r2SCAN meta-GGA run on Cs2K3PuO6 (space group C2/m) finished: magnetization = 0.047 T
r2SCAN meta-GGA run on NiPd4 (space group I4/mmm) finished: magnetization = 0.36 T, DOS spin polarization at EF = -63 %
r2SCAN meta-GGA run on KEuCu2F8 (space group I422) finished: magnetization = 0.56 T
r2SCAN+rVV10 run on PuHCl5 (space group C2/c) finished: magnetization = 0.26 T
r2SCAN meta-GGA run on BaYbSi4N7 (space group P63mc) finished: magnetization = 0.076 T
r2SCAN meta-GGA run on Sr3MnN4 (space group P1) finished: magnetization = 0.088 T, DOS spin polarization at EF = 100 %
r2SCAN meta-GGA run on Sr8Rh3IrO16 (space group I-4) finished: magnetization = 0.12 T, DOS spin polarization at EF = -100 %
r2SCAN meta-GGA run on CeCo2As2 (space group I4/mmm) finished: magnetization = 0.20 T, DOS spin polarization at EF = -33 % [experimental value: saturation moment per atom = 0.2 μB (single crystal, 2 K, magnetization against field)]
r2SCAN+U+rVV10 run on FeF6 (space group C2/c) finished: magnetization = 0.49 T
r2SCAN meta-GGA run on Cr2Pt9Ge (space group P4/mmm) finished: magnetization = 0.41 T, DOS spin polarization at EF = 39 %
r2SCAN+U run on CuTa2(P2O7)3 (space group P21/c) finished: magnetization = 0.030 T
r2SCAN+U run on Cs2CuPdO4 (space group Amm2) finished: magnetization = 0.063 T, DOS spin polarization at EF = -100 %